First-principles data

CdZnFe2Ti8 (#139), ε_[001] = -0.75%, uniaxial / r2SCAN+rVV10 / mean atomic volume 15.4 Å³ per atom
Ti3Co3Te2O16 (#8) / r2SCAN+U / heat of formation -1.87 eV atom⁻¹
Np3PaTl4O12 (#148) / r2SCAN+U / ΔE_hull 31 meV per atom / calculated density 9.83 g cm⁻³
La3CoAl2O9 (P-3m1) / r2SCAN+U / number of 3p electrons per aluminum atom in filled states 0.6 / barycentre of the filled part of the Al 3p band referenced to the valence band edge Ev -4.19 eV / number of 2p electrons per oxygen atom in filled states 5.0 / barycentre of the filled part of the O 2p band referenced to the valence band edge Ev -2.38 eV
FeBaF5 (#14) / hybrid DFT (HSE06) / largest unsigned sphere-projected magnetic moment among iron sites 4.09 μB / largest unsigned sphere-projected magnetic moment among fluorine sites 0.11 μB
Hf4C2TeSe (P-6m2) / DFT (r2SCAN) / electric field gradient (EFG) Vzz at carbon nuclei 0.15 ×10²¹ V/m² / η of the EFG at C 0.00 / electric field gradient (EFG) Vzz at tellurium nuclei 15.5 ×10²¹ V/m² / η of the EFG at Te 0.00 / electric field gradient (EFG) Vzz at selenium nuclei 7.80 ×10²¹ V/m² / η of the EFG at Se 0.00
KMnSe2O8 (#2) / DFT (r2SCAN) / electron effective mass m* 25.00 m_0
Fe3Ge (Pm-3m) / DFT (r2SCAN) / site-projected magnetic moment of Fe 2.73 μB / site-projected magnetic moment of Ge -0.14 μB; vs experiment: ordered moment = 2.2 μB (for Fe, magnetization and Mossbauer spectroscopy)
Rh2ZrIn (I4/mmm) / DFT (r2SCAN) / ε″ (interband, 3 eV) 19 / ε″ (interband, 5 eV) 11
HgLi3Na3Cl8 (#166) / r2SCAN+SOC / hole-band spin splitting 0.00 meV / linear spin-splitting coefficient for holes 0.00 eV Å / conduction band spin-splitting energy 0.00 meV / conduction-band spin-splitting coefficient α 0.00 eV Å
Fe6Ge2C (#123) / DFT (r2SCAN) / net magnetic moment μ 0.65 μB/atom
HgPtCl6 (C2/m) / DFT (LDA) / mh* (harmonic average over directions) 1.666 m_0
Ni2YAs2 (#139) / DFT (r2SCAN) / electric field gradient (EFG) Vzz at yttrium nuclei -1.40 ×10²¹ V/m² / η of the EFG at Y 0.00 / electric field gradient (EFG) Vzz at nickel nuclei 1.49 ×10²¹ V/m² / η of the EFG at Ni 0.00 / abs(CQ) for Ni 5.83 MHz / highest zero-field quadrupole resonance frequency of the Ni nuclei 2.92 MHz
V2ZrMgO6 (#1) / r2SCAN+U / Pugh's ratio B/G 2.20 / longitudinal elastic wave velocity (vl) 7.90 km/s / shear sound velocity 4.20 km/s / mean acoustic wave velocity 4.69 km/s / characteristic Debye temperature Θ 632 K / minimum lattice thermal conductivity 1.9 W/(m K)
ordered Zr0.5Ti0.5O2 (#13), conduction electrons / r2SCAN+SOC / S (600 K, doping 1e+18 cm⁻³) -781 μV K⁻¹ / S (600 K, doping 1e+19 cm⁻³) -583 μV K⁻¹ / S (600 K, doping 1e+20 cm⁻³) -385 μV K⁻¹ / S (600 K, doping 1e+21 cm⁻³) -197 μV K⁻¹
Mg7NiSi4O16 (P-1) / r2SCAN+U / elastic tensor component C24 0.0 GPa / elastic tensor component C25 0.1 GPa / elastic tensor component C26 -0.2 GPa / elastic tensor component C34 0.0 GPa / elastic tensor component C35 -0.5 GPa / elastic tensor component C36 0.5 GPa
ScInO3 (#161) / DFT (LDA) / lowest q = 0 optical phonon frequency ν_opt (minus sign if imaginary) 145.5 cm^-1
TiCu3O4 (#14) / r2SCAN+U / heat of formation -1.59 eV atom⁻¹
Cd4Se3Te (Cmmm) / r2SCAN+SOC / mean atomic volume 24.3 Å³ per atom
Na3MgCO7P (#11) / hybrid DFT (HSE06) / theoretical smallest direct gap 6.52 eV / theoretical band gap with SOC 6.52 eV
MgAg2Se4 (I41/a) / hybrid DFT (HSE06) / heat of formation -0.25 eV atom⁻¹
AmRa2SbO6 (#166) / DFT (r2SCAN) / Sb–O nearest-neighbor distance 2.01 Å / Am–O nearest-neighbor distance 2.32 Å / Ra–O nearest-neighbor distance 3.05 Å
Mg2Ga2SeS4 (P-3m1), Fe on Mg's site, in the growth that favours it most / r2SCAN+rVV10 with HSE06 band edges / formation energy for EF in the middle of the band gap 0.24 eV
PdYGe2 (#63) / DFT (r2SCAN) / mean atomic volume 19.4 Å³ per atom